Computed values

We ran r²SCAN on hexagonal lithium tetrahydridoborate [P6_3mc] and found that its clamped-ion dielectric permittivity ε(∞) is 2.36, its minimum optical phonon frequency at q = 0 is -258 cm^-1 and its top of the phonon spectrum at Γ with the LO–TO correction applied is 2563 cm^-1.

We ran PBE on neodymium orthotantalate [Cmcm] and found that its incompressibility is 142 GPa.

When Np2ScIr3 [P6_3/mmc] is calculated with r²SCAN, the E_form is -0.79 eV per atom.

We ran r²SCAN on Mn6OsIr6 [I4mm] and found that its maximum on-site magnetic moment is 3.56 μB, its magnetisation μ0M is 0.00 T, its magnitude of the spin polarisation P at the Fermi energy is 0.0 % and its min(E_non-FM) − EFM is -333 meV per magnetic atom.

We ran PBE on Nb2W2Al11 [C2/m] and found that its E_form is -0.27 eV per atom.

We ran r²SCAN on LiPdH [P2_13] and found that its magnetization M is 0.00 Bohr magnetons per atom.

When h-boron nitride (+1.2% biaxial strain parallel to (0001)) is calculated with LDA, the cell volume per atom is 8.7 Å³ per atom. As measured, unstrained BN (P63/mmc) has a volume of 9.04 Å³/atom (diffraction).

We ran r²SCAN on ordered Sc0.5In0.5N [P3m1] and found that its E_form is -1.02 eV per atom.

When GaAlInN3 [P3m1] is calculated with PBEsol, the lattice constant a is 3.046 Å, the c-axis lattice parameter is 7.530 Å, the density is 6.961 g/cm^3, the average distance from each atom to its closest neighbor is 2.124 Å and the shortest interatomic distance is 2.076 Å.

When TlBiOF2 [Pnma] is calculated with r2SCAN+rVV10, the density is 8.71 g/cm^3, the decomposition energy (negative if stable) is 78 meV atom⁻¹ and the cohesive energy Ec is 3.79 eV per atom.

We ran HSE06 on SrSn2P2 [P-3m1] and found that its magnetization M is 0.00 Bohr magnetons per atom.

When NaLiO [P-62m] is calculated with r²SCAN, the density is 2.56 g/cm^3 and the cohesive energy Ec is 3.39 eV per atom.

We ran PBE on Zn3Mn5O8 [C2] and found that its calculated band gap Eg is 0.00 eV.

When AuGaO2 [R-3m] is calculated with PBEsol, the minimum optical phonon frequency ω_min at the Γ point (imaginary modes negative) is 98.94 cm^-1.

We ran LDA on Pb2ZrSnO6 [Amm2] and found that its harmonic mean of the directional hole effective masses is 0.640 mₑ.

We ran r2SCAN+rVV10 on NiPS3 [C2/m] and found that its density is 3.33 g/cm^3, its decomposition energy (negative if stable) is -63 meV atom⁻¹ and its cohesive energy Ec is 3.97 eV per atom.